Calculated properties

[r²SCAN] Hg2PdSr (space group Cmcm, #63): heat of formation = -0.57 eV atom⁻¹
[r²SCAN] ZrCuSiAs-type MnLaAsO: maximum local magnetic moment = 3.91 μB, magnetisation μ_0M = 0.00 T, energy of the lowest non-ferromagnetic order relative to the ferromagnetic state = -475 meV per magnetic atom [experiment: ordered moment 3.34 μB (ZrCuSiAs type, for Mn, neutron scattering)]
[r2SCAN+rVV10] Ca2Cu2I (space group P-6m2): volumetric mass density = 4.39 g/cm³, formation energy with respect to competing phases = -16 meV/atom, cohesive energy = 3.46 eV atom⁻¹, DOS at E_F = 0.43 per eV per atom
[PBEsol+DMFT at 600 K with a fixed double counting, paramagnetic] AgCo3N (space group Pm-3m, #221), double counting: fixed, kelvin: 600: paramagnetic DMFT band gap = 0.0 eV, m*/m_DFT from DMFT = 3.4, DMFT electronic specific heat coefficient per formula unit = 131.2 mJ/(mol K²), maximum persistent local moment μ_loc (one Cartesian component, paramagnetic DMFT) = 1.0 μB, largest instantaneous local magnetic moment along one axis from DMFT = 1.65 μB
[r2SCAN+U] CoLiK2F6 (space group Fm-3m, #225): volumetric mass density = 3.42 g/cm³, formation energy with respect to competing phases = -21 meV/atom
[PET-OMAD-S (machine-learned potential)] CuInO2 (space group I-42d): average volume per atom = 13.6 A^3/atom [experiment: CuInO2 (R-3m): volume 13.60 Å³/atom (diffraction)]
[PBEsol] L21 InCu2Zr (remark: without LO-TO splitting): highest-frequency Γ mode without LO–TO splitting = 193 cm^-1
[r²SCAN] cubic diamond (carbon), biaxially strained by +0.8% in the (001) plane: effective mass of electrons = 0.38 m_0 [experiment: unstrained C (diamond, Fd-3m): electron mass 0.386 m_e (single crystal, conductivity, time-resolved cyclotron resonance)]